Comparing methods with experiment: entropy at 300 K

### AlB2-type MgB2 (P6/mmm)
| source | value | notes |
|---|---|---|
| r²SCAN | 33.15 J/(K mol MgB2) | calculated |
| LDA | 32.85 J/(K mol MgB2) | calculated |
| PBEsol | 34.23 J/(K mol MgB2) | calculated |
| PET-OMAD-S (machine-learned potential) | 33.48 J/(K mol MgB2) | calculated |
| experiment | 8.6 cal/(mol K) | standard entropy, 298 K |

### wurtzite InN
| source | value | notes |
|---|---|---|
| PBEsol | 45.98 J/(K mol InN) | calculated |
| PET-OMAD-S (machine-learned potential) | 46.9 J/(K mol InN) | calculated |
| r²SCAN | 45.08 J/(K mol InN) | calculated |
| experiment | 10.4 cal/(mol K) | standard entropy, 298.15 K |
| experiment | 44 J/(mol K) | standard entropy, 298 K |

### chalcopyrite ZnGeP2 (I-42d)
| source | value | notes |
|---|---|---|
| PBEsol | 107.6 J/(K mol ZnGeP2) | calculated |
| PET-OMAD-S (machine-learned potential) | 107.9 J/(K mol ZnGeP2) | calculated |
| experiment | 121.4 J/(mol K) | standard entropy |

### breithauptite (NiSb) (P63/mmc)
| source | value | notes |
|---|---|---|
| PET-OMAD-S (machine-learned potential) | 69.94 J/(K mol NiSb) | calculated |
| PBEsol | 70.4 J/(K mol NiSb) | calculated |
| experiment | 78.3 J/(mol K) | standard entropy, γ, 298 K |

### scheelite-type BaMoO4 (I41/a)
| source | value | notes |
|---|---|---|
| PBEsol | 151 J/(K mol BaMoO4) | calculated |
| r²SCAN | 149.2 J/(K mol BaMoO4) | calculated |
| PET-OMAD-S (machine-learned potential) | 153.5 J/(K mol BaMoO4) | calculated |
| experiment | 34.5 cal/(mol K) | standard entropy, 298 K |
| experiment | 152.7 J/(mol K) | standard entropy, 298.15 K, low-temperature calorimetry |

### NaNCO (R3m)
| source | value | notes |
|---|---|---|
| PBEsol | 95.44 J/(K mol NaNCO) | calculated |
| experiment | 96.64 J/(mol K) | standard entropy, 298.15 K, critically evaluated thermochemical data |

### Be (P63/mmc)
| source | value | notes |
|---|---|---|
| r²SCAN | 8.479 J/(K mol Be) | calculated |
| PBE | 8.869 J/(K mol Be) | calculated |
| PBEsol | 8.775 J/(K mol Be) | calculated |
| PET-OMAD-S (machine-learned potential) | 8.97 J/(K mol Be) | calculated |
| experiment | 9.5 J/(mol K) | standard entropy, 298.15 K, evaluated compilation |
| experiment | 9.54 J/(mol K) | standard entropy, Mg type, 298 K |

### zinc-blende GaSb (F-43m)
| source | value | notes |
|---|---|---|
| PBEsol | 77.32 J/(K mol GaSb) | calculated |
| PET-OMAD-S (machine-learned potential) | 78.62 J/(K mol GaSb) | calculated |
| r²SCAN | 75.4 J/(K mol GaSb) | calculated |
| experiment | 76.1 J/(mol K) | standard entropy, 298 K |
| experiment | 77.36 J/(mol K) | standard entropy, 298 K |
| experiment | 18.18 cal/(mol K) | standard entropy, 298.15 K |